I's ionization energy is 10.45 eV. The ionization energy of Xe is 12.13 eV. The ionization energy of Cs is 3.89 eV. The ionization energy of Ba is 5.21 eV.